First-principles data

According to TM, MnRh₂Sb in Fm-3m (with the lattice vectors of MnCo₂Sb) has a magnetic moment of 1.15 μB/atom.

At the r2SCAN+rVV10 with HSE06 band edges level, a Cu atom occupying a Mg lattice site in zinc-blende magnesium selenide shows a photoluminescence linewidth at 300 K for recombination of a conduction-band electron with the defect in charge state 0 of 0.31 eV.

At the r2SCAN level, Ba₃Al₅ in P6₃/mmc shows a slope of ω(P) for the highest-energy phonon of 9.7 cm-1/GPa, a mode Grüneisen parameter γ(ω_max) of 1.11, a minimum phonon Gruneisen parameter with a low-frequency cutoff of 50 cm-1 of 0.75 and a B_0 of 35 GPa.

According to r2SCAN+U, ZnNiRhO₄ in Imma has a calculated full band gap of the gapped spin channel of 1.85 eV.

According to r2SCAN+rVV10, Ag₂BiSnTe₄ in P2/m (remark: metallic, and in good metals electrons carry most of the heat) has a B/G ratio of 2.42, a longitudinal sound velocity of 3.39 km s⁻¹, a v_t of 1.75 km s⁻¹, a Debye velocity of 1.96 km s⁻¹, a characteristic Debye temperature Θ of 192 K and a minimal lattice thermal conductivity (k_min) of 0.41 W/mK.

At the BEEF-vdW level, Li2LuBiTe4 in P2/m shows an E_f of -0.87 eV per atom.

At the r2SCAN level, rhodium sesquisulfide in R-3 shows an average Bader charge of Rh of 0.62 e and an average Bader charge of S of -0.41 e.

At the r2SCAN level, Ca₄(CN₂)N₂ in Pnma shows a hole effective mass along the b axis of 1.5 m0 and a m*_h,∥c of 39 m0.

At the rVV10 level, In₃Ga₃S₃Te₂Se in P31m shows an E_f of -0.44 eV per atom.

According to HISS, NaAlSe2 in C2/c (+1.6% biaxial strain in the (001) plane, other dimensions held) (remark: without LO-TO splitting) has a highest-frequency Γ mode without LO–TO splitting of 435 cm⁻¹.

According to r2SCAN+rVV10, a PtSSe/ZrS₂ heterobilayer has an E_bind of 14.6 meV/Å², an interfacial distance of 3.37 angstrom and an interfacial dipole shift of -0.111 eV.

At the r2SCAN level, YMg₂Al in P4/mmm shows a real part of the dielectric function at 633 nm of 0.30 and an ε_2 at 633 nm of 18.

According to a Pourbaix diagram (r2SCAN+U, with tabulated energies of ions and oxides), CoFe₃Rh₈O₁₆ in P-4m2 (pH: 7) has a Pourbaix decomposition energy at pH 7 and 1.23 V of 0.27 eV per atom, a proportion of atoms other than O and H forming aqueous or gaseous species at 1.23 V and pH 7 of 0.00 % and a V(O-containing solid products)/V(parent) at pH 7, E = 1.23 V of 1.1.

At the r2SCAN + SOC level, Gd2Co7-type La₂Ni₇ shows a spin magnetisation of 0.12 T. In experiments on La2Ni7 (P63/mmc), the saturation moment per atom is 0.08556 μB (in a saturating field, 4.2 K, magnetisation extrapolated from high field).

At the HSE06 level, Pb6HfO8 in Fm-3m shows an E_f of -1.34 eV per atom.

At the HSE06 level, LaCo₄Al₃ in R-3m (with the lattice vectors of LaPt₄Al₃) shows a calculated band gap E_g of 0.00 eV.

At the r2SCAN level, GdPdZn in P-62m shows a C11 of 129 GPa, a C12 of 70.6 GPa, a C13 of 79.6 GPa, a C33 of 121 GPa and a C44 of 34.7 GPa.

At the r2SCAN level, SnSi7 in Cm shows a cell parameter a of 13.09 angstrom, a cell length b of 3.941 angstrom, a c-axis length of 6.845 angstrom, a mass per unit volume of 3.011 g/cm^3, an average nearest-neighbor distance of 2.375 angstrom and a lattice angle β of the conventional cell of 99.90 °.

At the r2SCAN+rVV10 with HSE06 band edges level, the Au(110)/WSi₂N₄ monolayer junction (remark: this method failed a lab check: a barrier's change between two contacts, against spectra) shows an n-type Schottky barrier of 1.30 eV and a p-type Schottky barrier of 1.39 eV.

At the PBEsol level, corundum (aluminium oxide) shows a bulk modulus of 242 GPa. As measured, it has a bulk modulus of 250 GPa (ceramic, hot-pressed, density 3.92 g/cm3, ultrasonic velocity).

According to r2SCAN, KZnBr₃·2H₂O in P2₁/c has an electron polaron coupling constant α of 3.34, a polaron binding energy for electrons of 94 meV, an electron polaron mass of 0.82 m0, an α_h of 9.28 and a mean longitudinal optical phonon energy of 27 meV.

At the HSE06 level, interstitial Fe at the SiO₂/Si(001) interface, abrupt model (impurity sheet density 1.69×10¹⁴ cm⁻²) (remark: an idealized interface; this method failed its lab check) shows a segregation energy relative to bulk silicon of 0.17 eV and a ΔV_dopant (electron energy, SiO₂ − Si) of -0.06 eV.

According to PBEsol, Mg3CdO4 in Cmmm (at 10 GPa) (remark: without LO-TO splitting) has a highest-frequency Γ mode without LO–TO splitting of 614 cm⁻¹.

At the r2SCAN level, BeInF5 in C2/c shows a ΔE(VB1–VB2) of 0.03 eV.